DFT (r2SCAN) predicts that Ruddlesden-Popper SrGd2Al2O7 has a bulk modulus B of 188 GPa. Measurements on it find a bulk modulus of 174.5 GPa (polycrystal, sound velocity). revPBE gives α-copper indium selenide a bulk modulus B of 48 GPa. Experimentally, CuInSe2 (I-42d) has a bulk modulus of 75 GPa. DFT (PBEsol) predicts that Cs2GeCl5Br [I4mm, tetragonal] has a bulk modulus B of 11 GPa. DFT (r2SCAN) gives TlSe2 [I4/mcm, tetragonal] a bulk modulus B of 28 GPa. DFT (r2SCAN) predicts that CaY4Pd5 [P4/mmm, tetragonal] has a bulk modulus B of 83 GPa. DFT (PBEsol) gives BiPdSe [P213] a bulk modulus B of 95 GPa. DFT (r2SCAN) gives Zr3NiO [Cmcm, orthorhombic] a bulk modulus B of 162 GPa. DFT (r2SCAN) predicts that VNi2Zn [P4/mmm, tetragonal] has a bulk modulus B of 195 GPa. DFT (PBEsol) gives Zr2Ge [P4/nmm, tetragonal] a bulk modulus B of 125 GPa. DFT (PBEsol) predicts that Cd6SSe2Te3 [Cm] has a bulk modulus B of 46 GPa. DFT (r2SCAN) predicts that SrPdP6 [C2/m, monoclinic] has a bulk modulus B of 47 GPa. r2SCAN+rVV10 predicts that ThSe2Cl2 [C2/m, monoclinic] has a bulk modulus B of 21 GPa.